Simulation summary

formula  space group  experiment  functional  remark  computed energy band gap [eV]
Cs4La3SmSe8  R-3m  -  DFT-HSE06  4f levels left out  2.80
AgRbTe  Pmma, no. 51  -  DFT-HSE06  -  1.93
H6Mg3Pt  Cmc21, no. 36  -  DFT-HSE06  -  1.83
FeZn6  Fm-3m, no. 225  -  DFT-PBEsol  -  0.00
lanthanum tungsten nitride (LaWN3)  P4/mbm, no. 127  LaWN3 (R3c): band gap 1.2 eV (powder)  DFT-r2SCAN  -  0.00
Ac2Al2BaO9Ti  P3m1, no. 156  -  DFT-HSE06  -  4.57
C2H6Zn  P21/c, no. 14  -  GW (G₀W₀@HSE06)  -  7.05
Ga2GeTe  I-42d, no. 122  -  HISS+SOC  -  1.15